{"formula": "SnSSe", "sg": "P63mc", "xc": "HSE06+D3(BJ)", "average volume per atom [Å^3/atom]": 23.1}
{"formula": "tetragonal ordered Fe₃Ga₀.₂Al₀.₈", "sg": "P4/mmm, tetragonal", "case": "Os incorporated on the Fe sublattice (site 3 of 6), 6.67% Os", "xc": "r²SCAN", "lattice parameter along the a axis [Å]": 3.651, "average bond length at the dopant site (12 nearest neighbors) [Å]": 2.636, "lattice volume change on a per-atom basis [%]": 1.800}
{"formula": "monoclinic ZnTeI", "sg": "C2/m, monoclinic", "xc": "r2SCAN+rVV10", "NN Zn–Te separation [Å]": 2.64, "NN Zn–I separation [Å]": 2.65}
{"formula": "hexagonal scandium iridium aluminum silicide Sc₃IrAl₃Si₂", "sg": "P6̄2m, hexagonal", "xc": "r²SCAN", "resistivity × MFP, worst axis [×10⁻¹⁶ Ω m²]": 33.5}
{"formula": "ZrTi2SnSe8", "sg": "P2", "xc": "LDA", "electronic DOS in a window of about ±0.4 eV centered on the Fermi energy [states/eV per atom]": 0.315}
{"formula": "tetragonal magnesium mercury cadmium telluride MgHg₂CdTe₄", "sg": "I4̄2m, tetragonal", "case": "(001) face, terminated by half a layer of Hg, with 2 Te beneath, from the bulk band edges", "xc": "r2SCAN+rVV10", "surface electron affinity χ [eV]": 4.61}
{"formula": "β-sodium azide", "xc": "G0W0+BSE", "binding energy of the lowest zero-momentum exciton [eV]": 4.007, "lowest bright exciton energy [eV]": 7.405, "refractive index at 589 nm including excitonic effects": 1.571, "measured": "refractive index = 1.52 (along c)"}
{"formula": "monoclinic strontium pernitride", "sg": "C2/c, monoclinic", "xc": "HSEsol", "theoretical electronic band gap [eV]": 0.00}
{"formula": "AuSiP", "sg": "R3m", "xc": "r²SCAN", "Au root mean square displacement (1D RMSD) at 0 K [Å]": 0.042, "Si root mean square displacement (1D RMSD) at 0 K [Å]": 0.047, "P root mean square displacement (1D RMSD) at 0 K [Å]": 0.045}
{"formula": "GaAsO4", "sg": "C2221", "xc": "PET-OMAD-S (machine-learned potential)", "B0 [GPa]": 17}
{"formula": "orthorhombic Ag₂SbTe₃", "sg": "Immm, orthorhombic", "xc": "r2SCAN+rVV10", "electronic DOS at the Fermi energy [per eV per atom]": 0.51}
{"formula": "tetragonal intermetallic Ni₄Rh₅", "sg": "I4/mmm, tetragonal", "xc": "r²SCAN", "theoretical electronic band gap [eV]": 0.00}
{"formula": "rhombohedral strontium bismuth oxide SrBiO₃", "sg": "R3̄, rhombohedral", "case": "(112̄0) face, 9.1 Å film", "xc": "HSE06", "surface energy γ [J m-2]": 0.50}
{"formula": "monoclinic strontium palladium oxide Sr₂Pd₃O₈", "sg": "C2/m, monoclinic", "xc": "r²SCAN", "theoretical electronic band gap [eV]": 1.16}
{"formula": "orthorhombic lutetium tungsten oxide Lu₂WO₆", "sg": "P2₁2₁2₁, orthorhombic", "case": "N incorporated on the O sublattice, site 4a at 0.18 0.64 0.82", "xc": "HSE06", "remark": "further charges may be stable", "E(3+/2+) - E_VBM [eV]": 1.10, "E_CBM - E(3+/2+) [eV]": 3.87, "E(2+/1+) - E_VBM [eV]": 1.79, "E_CBM - E(2+/1+) [eV]": 3.17, "E(1+/0) - E_VBM [eV]": 2.04, "E_CBM - E(1+/0) [eV]": 2.93}
{"formula": "Im3̄m Ir₃Ge₇(110)/F4̄3m beryllium selenide (110)", "xc": "r2SCAN+rVV10", "remark": "this method failed a lab check: work of separation", "ideal work of separation (W_sep) [J m-2]": 0.703}
{"formula": "tetragonal lanthanum yttrium ruthenium phosphide LaYRu₄P₄", "sg": "P4/mmm, tetragonal", "xc": "r²SCAN", "imaginary dielectric function ε2 (interband only) at 0.5 eV": 31, "imaginary dielectric function ε2 (interband only) at 0.75 eV": 22, "imaginary dielectric function ε2 (interband only) at 1 eV": 21, "imaginary dielectric function ε2 (interband only) at 1.25 eV": 15, "imaginary dielectric function ε2 (interband only) at 1.5 eV": 13, "imaginary dielectric function ε2 (interband only) at 2 eV": 12}
{"formula": "3R-molybdenum(IV) selenide", "case": "-2% uniaxial strain along [0001]", "xc": "PET-OMat-S+D3(BJ) (machine-learned potential)", "strain energy per atom [meV atom⁻¹]": 1.423, "longitudinal stress in uniaxial tension (+) or compression (−) [GPa]": -1.224}
{"formula": "orthorhombic hafnium tungsten boride HfWB₂", "sg": "Amm2, orthorhombic", "xc": "SCAN", "electronic DOS in a window of about ±0.2 eV centered on the Fermi energy [states/eV per atom]": 0.156}
{"formula": "KAuTe", "sg": "P63/mmc", "xc": "r2SCAN+SOC", "remark": "The undoped crystal's own electrons and holes change the coefficient by 10 μV/K or more up to 10²⁰ per cm³ at 300 K, up to 10²⁰ at 600 K and up to 10²⁰ at 900 K, and the second set's often at heavier doping and lower temperature too. Those values, of which some even have their sign reversed, hang on the overlap, and on giving electrons and holes the same relaxation time. r2SCAN can close a real gap", "Seebeck coefficient S of the undoped material at 300 K [μV/K]": -51, "Seebeck coefficient S of the undoped material at 600 K [μV/K]": -64, "Seebeck coefficient S of the undoped material at 900 K [μV/K]": -60}
{"formula": "ordered Hf₀.₅Zr₀.₅O₂", "sg": "Pc, monoclinic", "case": "Ga incorporated on the Hf sublattice neighboring Y incorporated on the Zr sublattice, an ordered alloy", "xc": "HSE06", "remark": "the host may rearrange around Ga_Hf–Y_Zr(+2); the host may rearrange around Ga_Hf(+1); the host may rearrange around Y_Zr(+1)", "association energy (Fermi level at the host's own trapped hole's level, positive = bound) [eV]": 1.19}
{"formula": "hexagonal lanthanum oxysulphide", "sg": "P3̄m1, trigonal", "case": "+4.5% biaxial strain in the (0001) plane, other dimensions held", "xc": "PBEsol", "remark": "without LO-TO splitting", "highest Γ-point phonon frequency [cm⁻¹]": 411}
{"formula": "tetragonal ordered Hf₀.₅Ti₀.₅Ga", "sg": "P4/mmm, tetragonal", "xc": "r²SCAN", "EFG tensor eigenvalue Vzz for Hf [×10²¹ V/m²]": 7.16, "Hf-site field-gradient asymmetry parameter": 0.06, "magnitude of the Hf quadrupole coupling constant [MHz]": 584, "position of the highest-frequency peak in the hafnium NQR spectrum [MHz]": 125, "EFG tensor eigenvalue Vzz for Ti [×10²¹ V/m²]": 3.14, "Ti-site field-gradient asymmetry parameter": 0.08}
{"formula": "trigonal silver gallium aluminum oxide Ag₂GaAlO₄", "sg": "P3̄m1, trigonal", "case": "valence-band holes", "xc": "r2SCAN+SOC", "thermopower S with 1e+18 carriers/cm³ at 300 K [μV/K]": 784, "thermopower S with 1e+19 carriers/cm³ at 300 K [μV/K]": 586, "thermopower S with 1e+20 carriers/cm³ at 300 K [μV/K]": 388, "thermopower S with 1e+21 carriers/cm³ at 300 K [μV/K]": 191}
{"formula": "FeAuBrCl3", "sg": "P1", "xc": "r2SCAN+U+rVV10", "formation energy per atom [eV atom⁻¹]": -0.62}
{"formula": "monoclinic Cs₆H₂BrF₃", "sg": "C2/m, monoclinic", "xc": "r2SCAN+rVV10 shifted to the HSE06 gap", "refractive index nb at 589 nm": 1.64, "principal refractive index at 589 nm (46° from a)": 1.64, "refractive index (589 nm, 31° from c)": 1.65}
{"formula": "amorphous P11Se89", "xc": "r2SCAN+rVV10", "remark": "a learned potential made the glass; this method failed its lab check; its conductivities tend to be low", "Allen-Feldman thermal conductivity at 600 K [W/(m K)]": 0.137}
{"formula": "orthorhombic intermetallic Rh₄PtGa", "sg": "Cmmm, orthorhombic", "xc": "r²SCAN", "plasma energy ħω_p [eV]": 4.81, "Fermi-surface rms average of vF [×10⁵ m/s]": 3.40, "λ × ρ0 [×10⁻¹⁶ Ω m²]": 7.84, "lowest Drude plasma frequency [eV]": 3.80, "ħω_p (max) [eV]": 5.26, "resistivity × MFP along the best axis [×10⁻¹⁶ Ω m²]": 6.66}
{"formula": "orthorhombic palladium silver arsenide Pd₅AgAs₂", "sg": "Immm, orthorhombic", "xc": "r²SCAN", "electronic DOS at the Fermi energy [per eV per atom]": 0.43}
{"formula": "KSnSb", "sg": "P63mc", "xc": "HSE06", "theoretical electronic band gap [eV]": 0.78, "measured": "band gap = 0.54 eV (powder, diffuse reflectance)"}
{"formula": "monoclinic Mn₂Hf₂Si₂C", "sg": "C2/m, monoclinic", "xc": "r²SCAN", "average net Bader charge per Hf atom [e]": 1.73, "average net Bader charge per Mn atom [e]": 0.18, "average net Bader charge per Si atom [e]": -1.03, "average net Bader charge per C atom [e]": -1.76}
{"formula": "hexagonal titanium germanide Ti₅Ge₃", "sg": "P6₃/mcm, hexagonal", "case": "interchange of one Ge atom and one Ti atom, charge: 0", "xc": "r²SCAN", "remark": "ends as another defect, in which an exchanged atom lies far from the site that it was given", "formation energy of a pair of neighbouring anti-site defects [eV]": 4.16}